First-principles data

TiCu$_5$Ag$_3$ intermetallic (space group Imm2) was studied in HSEsol, where its calculated band gap equals 0.0 eV.

Within DFT-HSE06, V_F in BaSnF6 (space group R-3) is found to have a charge-state transition level (+/0) referenced to the VBM of 5.44 eV, a donor ionization energy (+/0) of 2.41 eV, an acceptor ionization energy (0/−) of 5.69 eV and a charge-state transition level (0/−) under the CBM of 2.16 eV.

Within DFT-r2SCAN, silver copper fluoride (Ag$_5$CuF$_8$) (space group I-4) is found to have an Ag-projected mean phonon frequency of 91 cm⁻¹, a Cu-projected mean phonon frequency of 195 cm⁻¹ and a F-projected mean phonon frequency of 232 cm⁻¹.

Within DFT-r2SCAN, B2 NbRu is found to have a cell volume per atom of 16 Å³ per atom. Experimentally, it has a volume of 16.14 Å³/atom (diffraction).

Within DFT-r2SCAN, the (100) surface of SrCu2Ga8 (space group I4/mmm) is found to have a work function of 4.1 eV.

ordered CdS$_{0.75}$Se$_{0.25}$ (space group Pmn2$_1$) was studied in DFT-r2SCAN, where its cell volume per atom equals 26 Å³ per atom.

Within DFT-r2SCAN, LuPd2Ag2 (space group C2/m) is found to have a net magnetization of 0.0 μB/atom.

Gd3Al4CmO12 (space group Pm) was studied in DFT-r2SCAN, where its Cm 6d electron count per atom (filled states) equals 1.2, its occupied Cm 6d band center relative to the VBM equals -3.48 eV, its Cm 5f electron count per atom (filled states) equals 7.1, its occupied Cm 5f band center relative to the VBM equals -0.85 eV, its O 2p orbital occupancy per atom equals 5.0 and its VBM-referenced center of mass of the occupied O 2p partial DOS equals -2.95 eV.

Within HSE06+SOC, electron carriers in Tl$_2$HgSiSe$_4$ (space group I-42m) is found to have a S (300 K, doping 1e+18 cm⁻³) of -416 uV/K, a S (300 K, doping 1e+19 cm⁻³) of -226 uV/K and a S (300 K, doping 1e+20 cm⁻³) of -86 uV/K.

Within DFT-HSE06, magnesium manganese selenide (MgMn$_3$Se$_4$) (space group Pmn2$_1$) is found to have a calculated minimum direct band gap of 3.18 eV.

A chlorine substitutional on oxygen (ClO) in strontium molybdenum oxide (Sr$_3$MoO$_6$) (space group P2$_1$/c) (4e site (0.18, 0.05, 0.28)) was studied in r2SCAN with HSE06 band edges, where its unpaired-spin count for q = +1 equals 0.00 and its unpaired-spin count for q = 0 equals 1.

An antimony substitutional on phosphorus (SbP) (site 3 of 3) in calcium silver copper phosphide (Ca$_2$AgCu$_3$P$_4$) (space group P-4m2) (25% Sb substitution) was studied in HSEsol, where its density of states within about 0.4 eV of the Fermi energy equals 0.257 states/eV per atom.

Electrons in SrErCuS3 (space group Cmcm) was studied in r2SCAN+SOC, where its S (300 K, doping 1e+18 cm⁻³) equals -443 uV/K, its S (300 K, doping 1e+19 cm⁻³) equals -250 uV/K, its S (300 K, doping 1e+20 cm⁻³) equals -91 uV/K and its S (300 K, doping 1e+21 cm⁻³) equals -22 uV/K.

Within DFT-PBEsol, L12 Pt$_3$In (+2.4% [001] uniaxial strain) is found to have a cell volume per atom of 16 Å³ per atom. Experimentally, unstrained Pt3In (Pm-3m) has a volume of 15.86 Å³/atom (diffraction).

MgTaRhIr intermetallic (space group I-4m2) was studied in DFT-r2SCAN, where its unscreened plasma frequency equals 4.64 eV, its Fermi velocity v$_F$ (rms) equals 6.88 ×10⁵ m/s, its product of electrical resistivity ρ and carrier mean free path λ equals 15.9 ×10⁻¹⁶ Ω m², its minimum plasma frequency equals 1.55 eV, its maximum plasma energy ħω_p equals 7.72 eV and its ρ × λ (best axis) equals 5.87 ×10⁻¹⁶ Ω m².

Within DFT-PBEsol, Al$_3$As$_2$Sb (space group P31m) is found to have a C$_{13}$ of 32.80 GPa, a C$_{33}$ of 133.2 GPa, a C$_{44}$ of 27.28 GPa, a Voigt-Reuss-Hill Poisson ratio ν$_{VRH}$ of 0.277, a Vickers hardness H$_V$ from an empirical formula of 5.105 GPa and a longitudinal wave velocity of the polycrystalline aggregate of 5.294 km s⁻¹.